| compound | symmetry | case | functional | remark | formation energy from the elements [eV/atom] | experimental value |
|---|---|---|---|---|---|---|
| HfTaAg | #129 | - | r²SCAN | - | -0.05 | - |
| V5W2Al | #139 | - | r²SCAN | - | -0.14 | - |
| In3GaAl2P2As4 | #1 | - | LDA | - | -0.34 | - |
| chromium tetraphosphide (CrP4) | #15 | spin-restricted | r²SCAN | - | -0.28 | - |
| Ba2In3Ga4Al | #115 | - | r²SCAN | - | -0.46 | - |
| KNa2IrN2 | Pnnm | - | r²SCAN | - | -0.17 | - |
| ScMgAu | #189 | - | r²SCAN | - | -0.65 | - |
| Sc4Ir5In | #123 | - | r²SCAN | - | -0.94 | - |
| B2 ScRu | #221 | - | BEEF-vdW, with its ensemble's spread | - | -0.56 | formation enthalpy = -89 kJ/mol (powder, direct synthesis calorimetry) |
| CaCu2SiTe3S | #7 | - | PBEsol | - | -0.50 | - |
| Ca4CuGa | #97 | - | r²SCAN | - | -0.17 | - |
| Rb2TlHoF6 | #87 | - | r²SCAN | - | -3.35 | - |
| Sc2Ni3Ru | #194 | - | r²SCAN | - | -0.46 | - |
| Ni3GaTe2 | - | sheet | r2SCAN+D3(BJ) | - | -0.23 | - |
| Fe2Ni | #164 | - | r²SCAN | - | 0.00 | - |
| Sc4BiSe3 | #47 | - | optB88-vdW | doubtful: it includes the strain energy of another functional's geometry | -1.45 | - |
| In3GaSb2 | #164 | - | HSE06 | - | 0.03 | - |
| SrNi2Cu4 | #139 | - | r²SCAN | - | 0.08 | - |
| In3AlNAs3 | #156 | - | r²SCAN | - | -0.21 | - |
| MoPd5Si4 | #123 | - | PBEsol | - | -0.29 | - |
| BaNi6B4 | #164 | - | r²SCAN | - | -0.27 | - |
| Pd7CuAs2 | #139 | - | r²SCAN | - | -0.28 | - |
| Sc2HfNiIr2Al3 | Amm2 | - | r²SCAN | - | -0.89 | - |
| CoCu2Al4 | Cmmm | - | HSE06 | doubtful: it includes the strain energy of another functional's geometry | -0.27 | - |